compound  symmetry  system  method  remark  computed band gap [eV]  observed
cubic Li3PSe4  P-43m  on the lattice of Li3PS4  LAK  -  2.2  -
trigonal InSiS3  P-31m  -  GW (G0W0@r²SCAN)  -  2.4  -
PtS  P42/mmc  at 3 GPa  EV93  -  0.6  PtS (P42/mmc) at ambient pressure: optical gap = 1.4 eV (at an unstated temperature, by diffuse reflectance)
monoclinic ZnMoO4  P21/c  -1.5% biaxial strain in the (001) plane  LDA  -  4.2  unstrained ZnMoO4 (wolframite, P2/c): band gap = 3.22 eV
trigonal TaMo3S7Te  P3m1  +6.75% shear strain between [11-20] and [1-100]  HSE06+D3(BJ)  -  0.0  -
orthorhombic Ga3AsSb2  Imm2  on the lattice of In3AsSb2  PBEsol  -  0.0  -
(10-10) trigonal Sc3AgIn2 surface  P-3m1  4.3 Å film  LDA  -  0.0  -
orthorhombic Zn3TeS2  Cmc21  -  r²SCAN+rVV10  -  2.4  -
triclinic Ba6Al4(B6O13)(B6O14)(BO3)2  P-1  on the r2SCAN structure  G0W0@r²SCAN, plus r²SCAN's shift by spin-orbit coupling  -  7.6  -
Zn3SSe2  P3m1  -  r2SCAN  -  1.9  -
Ag3HgF7  Cm  -  HSE06  -  0.5  -
In2TeSe4  I4/m  -  r²SCAN+rVV10  -  1.6  -
Ca2TiVO6  P21/c  -  r²SCAN+U  -  0.6  -
monoclinic Mg2Ag2Zn3  C2/m  -  r2SCAN  -  0.0  -
TaNbPt2S6Se2  Cm  -1.5% biaxial strain in the (001) plane  HSE06+D3(BJ)  -  0.0  -
orthorhombic Ac3WO7  Cmcm  -  HSE06  -  1.4  -
monoclinic Y2CoTiO6  P21/c  -  HSE06  -  3.8  -
stringhamite (CaCuSiO4·H2O)  -  -  HSE06  -  4.2  -
tetragonal MnFePd4Ga2  P4/mmm  -  r2SCAN  -  0.0  -
rhombohedral Al7P2As5  R3m  -  TASK  -  2.3  -
tetragonal YCuGa5  P4/mmm  -  PBEsol  -  0.0  -
monoclinic Y6AuSe3S2  C2/m  -  r2SCAN  -  0.0  -
monoclinic Ba2P2Se6  P21/c  -  HSE06  -  3.2  -
B2O3  C2/m  -  HSE06  -  6.5  B2O3 (amorphous): optical gap = 7.2 eV (UV absorption edge)
MgAuIn  F-43m  -  HSE06  -  0.0  -
Co6Ga5Ge  Cmmm  -  r2SCAN  -  0.0  -
monoclinic In(TeO3)Cl  P21/c  -  HSE06  -  4.4  -
tetragonal MgZnO2  P-4m2  -  r²SCAN+D3(BJ)  -  2.5  Mg0.5Zn0.5O (alloy): band gap = 4.5 eV (film, metastable solid solution)
monoclinic SmTiO2N  Pc  -  GW (G0W0@r²SCAN)  4f levels left out  3.2  -
Mg2Sc2S2Se3  P-3m1  on the lattice of Mg2Ga2S2Se3  MGGAC  -  1.6  -
Ag5GeO4  P21/c  -  HSE06  -  1.7  -
hexagonal Hf3Zr3CoAl2  P-62m  -  r2SCAN  -  0.0  -